DFT results

According to r²SCAN, Sc4ZrCo5 (space group P4/mmm) has an E_f of -0.31 eV per atom.
At the r²SCAN level, RhPS (space group No. 198) (at 600 kelvin) shows a frequency below which phonons contribute 50% of κ_L in 100 nm grains of 115 1/cm and a frequency below which phonons contribute 90% of κ_L in 100 nm grains of 273 1/cm.
According to r²SCAN+U, Sr2NbVO6 (space group I4/m) has a B/G of 1.81, a longitudinal elastic wave velocity (v_l) of 7.30 km/s, a sound velocity v_T (shear mode) of 4.12 km/s, a mean sound speed of 4.58 km/s, a Debye temperature of 589 K and a theoretical minimum κ_L of 1.6 W/(m·K).
According to PBE0, an yttrium–strontium defect pair (YZr–SrHf) in ordered Hf0.5Zr0.5O2 (space group No. 7) (compositionally ordered alloy) (remark: the host may rearrange around Sr_Hf–Y_Zr(+1); the host may rearrange around Sr_Hf–Y_Zr(0)) has a (+1/0) thermodynamic transition level above the valence band edge of 1.05 eV.
At the HSE level, Mn2Al5Ga (space group Pbam) (remark: not the ground state) shows an electronic density of states near the Fermi level (within about 0.4 eV) of 0.300 states/eV per atom and a max. atomic spin moment m_s of 4.064 μB.
At the r²SCAN with spin–orbit coupling level, La2FeC4 (space group No. 72) shows a magneto-crystalline anisotropy energy density K_MCA of 0.62 MJ/m³ and an E_MCA of 0.42 meV per magnetic atom.
According to r²SCAN, CaPd4ZnGa2 (space group R-3m) has a width of the hyperbolic frequency range of 0.00 eV and a mean imaginary part of the interband dielectric function from 800 to 2500 nm of 26.
According to DD-RSH-CAM, a neutral sulfur vacancy defect (VS) in RbNaZnS2 (space group No. 15) (30 atoms per supercell) has a calculated largest E_g near the Fermi energy of 3.184 eV and a calculated energy separation between the highest filled and lowest empty states of 3.184 eV.
At the r²SCAN level, BaZrGe2O7 (space group C2) (at 300 K) shows a frequency at 50% cumulative lattice thermal conductivity of 64 1/cm and a frequency at 90% cumulative lattice thermal conductivity of 228 1/cm.
At the r²SCAN level, Ca6PdPt2 (space group No. 71) shows an E_f of -0.70 eV per atom.
According to r²SCAN+rVV10, Ag3BiSe4 (space group I-42m) has a volume per atom of 27.8 Å3/atom.
At the r²SCAN+rVV10 level, K2Pm2ZrS6 (space group No. 12) shows a shortest Zr–S distance of 2.59 Å, a shortest Pm–S distance of 2.80 Å and a shortest K–S distance of 3.16 Å.
According to r²SCAN with HSE06 band edges, an indium vacancy defect (VIn) in ordered In1.5Ga0.5O3 (space group No. 148) has a number of singly occupied orbitals in the +1 charge state of 2, a number of singly occupied orbitals in the 0 charge state of 1, a number of singly occupied orbitals in the -1 charge state of 0.00, a number of singly occupied orbitals in the -2 charge state of 1 and a number of singly occupied orbitals in the -3 charge state of 0.00.
According to r²SCAN, Ca3LaIr (space group No. 12) has a C44 of 12.2 GPa, a C55 of 15.8 GPa, a C66 of 12.3 GPa, a C15 of 8.8 GPa, a C25 of -1.6 GPa and a C35 of 6.3 GPa.
According to DFT-LDA, Co3Ga2Ge (space group No. 65) (+2.4% shear deformation between [100] and [001]) has a magnetic moment per atom of 0.25 μ_B/atom.
According to r²SCAN, Co2HfGa (space group No. 123) has a bare Drude plasma energy of 3.73 eV, a lowest principal unscreened plasma frequency of 3.60 eV, a lowest plasmon frequency of 17.62 eV, a solar energy absorption of an opaque layer of 52 %, a daylight transmission at 10 nm thickness of 23 % and a width of the hyperbolic frequency range of 0.00 eV.
According to r²SCAN+rVV10, Rb2Na2BaSb2 (space group No. 166) has a volume per atom of 37.0 Å3/atom.
Experiment gives unstrained CdO (Fm-3m) a volume of 12.94 Å³/atom (diffraction). At the r²SCAN-L level, cadmium oxide (space group No. 225) (biaxially strained by -1% in the (110) plane) shows a volume per atom of 13.2 Å3/atom.
At the r²SCAN+rVV10 level, P-4m2 AlInP2(100) [zincblende (110)] on I4/mmm Cs2HgO2(110) shows an interfacial work of separation of 0.690 J m-2, a shortest interatomic distance across the interface of 1.74 Å and an interfacial dipole energy of 2.03 eV.
At the r²SCAN level, Ra2CaC6O6N6 (space group R-3) shows an electric field gradient V_zz at N of -5.60 ×10²¹ V/m², an electric field gradient asymmetry η at the nitrogen nucleus of 0.85, a magnitude of C_Q(N) of 2.77 MHz and a highest zero-field quadrupole resonance frequency of the N nuclei of 2.67 MHz.
At the r²SCAN level, Ag2P2O7 (space group No. 12) shows a magnetic moment per atom of 0.00 μ_B/atom.
According to r²SCAN shifted to the HSE06 gap, RbVO2(IO3)2 (space group P-1) has a direct absorption onset at α = 1 μm⁻¹ of 4.34 eV, a calculated offset of the absorption onset above the band gap of 0.09 eV, a direct absorption onset at α = 10 μm⁻¹ of 4.73 eV, an optical absorption coefficient for vertical transitions at a wavelength of 589 nm of 0.00 per μm and a photovoltaic efficiency limit of a 0.5 μm film from direct optical transitions of 0.0 %.
At the r²SCAN level, Ca3Ru (space group Pnma) shows a shortest Ca–Ru distance of 2.85 Å.
At the r²SCAN level, Ni5Ir4 (space group No. 139) shows a C11 of 482 GPa, a C12 of 160 GPa, a C13 of 208 GPa, a C33 of 369 GPa, a C44 of 173 GPa and a C66 of 100 GPa.
According to GGA-PBEsol, Zr6RuSi2 (space group P-62m) (on the lattice of Zr6RuGa2) has an elastic stiffness c33 of 166.1 GPa, an elastic stiffness c44 of 70.32 GPa, a Hill-averaged Poisson ratio of 0.292, a speed of sound (longitudinal, polycrystalline) of 5.409 km/s, a transverse elastic wave velocity in the polycrystal of 2.933 km/s and a Debye temperature (elastic) of 361.3 K.
According to r²SCAN+U, MnTa3(PO4)6 (space group No. 1) has a volume per atom of 14.0 Å3/atom.
According to r²SCAN, BiCu2AlS4 (space group No. 121) has a m* of holes parallel to the (001) plane of 0.95 m0 and a c-axis hole effective mass of 4.0 m0.
According to HSE, fluorine substituting for sulfur (FS) in Bi3In5S12 (space group No. 12) (atomic position 4i: 0.19, 0, 0.35) has a (+1/0) thermodynamic transition level above the valence band edge of 2.09 eV and a (+1/0) thermodynamic transition level below the conduction band edge of 0.00 eV.
At the r²SCAN+rVV10 level, C14H12O3 (space group No. 2) shows an energy spacing of the two uppermost valence bands of 0.04 eV.
According to r²SCAN, Ti4CuZn5 (space group No. 123) has a magnetic moment per atom of 0.01 μ_B/atom.
According to r²SCAN, Y3In (space group No. 71) has a CIELAB lightness L* of 77, an a* coordinate in CIELAB color space of -2, a b* (CIELAB color) of 0.00 and a C* of 2.
According to r²SCAN, Cu3AlS4 (space group I-42m) (+0.75% uniaxial strain along [001]) has a ⟨ε_⊥⟩ of -0.315 %.